{"formula": "Gd2ReO5 (P4/n, 32 atoms per cell, diffraction)", "source": "lab-measured", "cell volume V [Å³]": 420.1}
{"formula": "Cr2Ti (MgZn2 type (C14), P63/mmc, 12 atoms per cell, high-temperature form)", "source": "lab-measured", "cell volume V [Å³]": 167.7}
{"formula": "PdSb (NiAs type, P63/mmc, Z = 2, composition may deviate from nominal)", "source": "lab-measured", "cell volume V [Å³]": 80.05}
{"formula": "NaCa2Si3HO9 (P-1, 32 atoms per cell, diffraction)", "source": "lab-measured", "cell volume V [Å³]": 384}